| Crystal | Space group | System | Functional | Calculated band gap Eg [eV] | expt. |
|---|---|---|---|---|---|
| Fe1 O6 Pt2 Sc1 | Cccm | - | r2SCAN+U | 0.13 | - |
| Ca2 O8 Pb3 | C2/m | - | HSE06 | 2.47 | - |
| PON | Cc | - | HSE06 | 6.71 | - |
| H1 Li3 Mn1 O8 P2 | P2_1 | - | r2SCAN+U | 4.95 | - |
| Al1 N1 Nb2 | P6_3/mmc | under biaxial strain of +2.4% in the (10-10) plane | HSE06 | 0.00 | - |
| NbPSe | Immm | - | HSE06 | 0.00 | - |
| Au1 Cs3 F6 | P4/mnc | - | HSE06 | 3.32 | - |
| Lu(SH)S | Cmc21 | - | HSE06 | 3.03 | - |
| Au1 Cu1 Ni1 Zn1 | F-43m | - | r2SCAN | 0.00 | - |
| O6 Pb1 Si1 Ti2 | Fm-3m | under 8 GPa | LDA | 1.56 | - |
| TaMnSe5 | P21/m | no spin | HSE06 | 0.00 | - |
| Cu1 Pt2 Si2 Sr1 | - | (10-10)-oriented film, thickness ≈ 11 Å, indices referred to the ordered cell, Pd substituted for the outermost Pt | HSE12 | 0.00 | - |
| Ca1 Mg1 Pt1 Sn1 | Amm2 | - | HSE06 | 0.00 | - |
| Al1 Ga1 La2 Si4 | Amm2 | - | HSE12s | 0.00 | - |
| Li1 Na3 Se2 | P-4m2 | - | BLYP | 2.28 | - |
| Sc8 Ta1 | I4/mmm | (001) facet, 4.5 Å thick film | HSE03 | 0.00 | - |
| Mg1 Mn2 O8 P2 | Amm2 | - | r2SCAN+U | 3.73 | - |
| V2O5 | Pmmn | - | HSE06 | 3.73 | optical gap = 2.47 eV (orthorhombic alpha-V2O5, powder, UV-Vis absorption) |
| Au2 Cr1 | Pnma | under 6 GPa | PBEsol+DMFT | 0.00 | - |
| K1 S2 Y1 | P-3m1 | - | r2SCAN | 2.83 | K1 S2 Y1 (R-3m): band gap = 4.01 eV (doped, band edge in photoluminescence excitation) |
| C6 Ge1 Si3 | Cm | under biaxial strain of +1.5% in the (100) plane | LAK | 1.23 | - |
| Mg1 O2 Zn1 | C2/m | under 5 GPa | HSEsol | 4.12 | Mg1 O2 Zn1 (alloy, P63mc): band gap = 4.5 eV (film) |
| Ni1 Te2 V1 | Pmna | - | r2SCAN+rVV10 | 0.00 | - |
| Cl6 K1 V1 | F-43m | +1% [111] uniaxial strain | r2SCAN | 0.95 | - |
| Ni1 Pt1 | Pmma | - | r2SCAN | 0.00 | Pt0.5Ni0.5 (alloy, disordered fcc, Fm-3m): band gap = 0 eV (a metal, no gap) |
| SrAg2Br4 | C2/m | - | HSE06 | 3.47 | - |
| Ag1 F6 K1 Pt1 | P312 | under biaxial strain of -1% in the (0001) plane | LDA | 1.97 | - |
| Au4 In1 Zn2 | R-3m | - | r2SCAN | 0.00 | - |
| Ca5 Ga6 O14 | Cmc2_1 | start: r²SCAN | GW (G0W0 from r2SCAN) | 5.82 | - |
| Ca1 Se2 | I4/mcm | - | HSE06 | 1.26 | - |
| (NH4)6Zn6RhF21 | R-3 | - | HSE06 | 4.52 | - |
| B1 Ni2 Pd1 | Cmcm | under biaxial strain of +1% in the (001) plane | PBEsol | 0.00 | - |